We ran DFT-PBE on ureyite (NaCrSi<sub>2</sub>O<sub>6</sub>) and found that its volume per atom is 11 Å³ per atom. In the lab, it shows a volume of 10.46 Å³/atom (diffraction).

We ran DFT-PBE on CsPdF<sub>3</sub> (P6<sub>3</sub>/mmc, No. 194) and found that its volume per atom is 21 Å³ per atom.

When GeSiC<sub>2</sub> (P-4m2, No. 115) (uniaxial strain ε = +0.5% along [001]) is calculated with PET-MAD-S 1.6 (machine-learned potential), the volume per atom is 11 Å³ per atom.

When Ti<sub>4</sub>V<sub>3</sub>C<sub>2</sub>N<sub>5</sub> (R-3m, No. 166) is calculated with DFT-r2SCAN, the volume per atom is 9 Å³ per atom.

We ran PBEsol+D3(BJ) on CsAu (cesium auride) (Pm-3m, No. 221) (-0.5% (001) biaxial strain) and found that its volume per atom is 33 Å³ per atom. As measured, unstrained CsAu (Pm-3m) has a volume of 38.60 Å³/atom (293 K, diffraction).

We ran DFT-PBEsol on YRh<sub>3</sub>C (Pm-3m, No. 221) and found that its volume per atom is 14 Å³ per atom.

We ran r2SCAN+rVV10 on SrRu2P2 (I4/mmm) and found that its volume per atom is 18 Å³ per atom.

When otavite (cadmium carbonate) (R-3c, No. 167) is calculated with PET-OMAD-S (machine-learned potential), the volume per atom is 11 Å³ per atom. In the lab, it shows a volume of 11.39 Å³/atom (diffraction).

We ran PBE+D3(BJ) on antifluorite potassium selenide and found that its volume per atom is 37 Å³ per atom. Measurements on it find a volume of 37.69 Å³/atom (diffraction).

When purple gold (AuAl<sub>2</sub>) is calculated with PET-OMAD-S (machine-learned potential), the volume per atom is 18 Å³ per atom. Experimentally, it has a volume of 18.00 Å³/atom (diffraction).

We ran DFT-r2SCAN on TlCdZrF<sub>7</sub> (Cmcm, No. 63) and found that its volume per atom is 16 Å³ per atom.

We ran DFT-PBEsol on LaNi<sub>2</sub>B<sub>2</sub>C (lanthanum nickel borocarbide) (I4/mmm, No. 139) and found that its volume per atom is 11 Å³ per atom.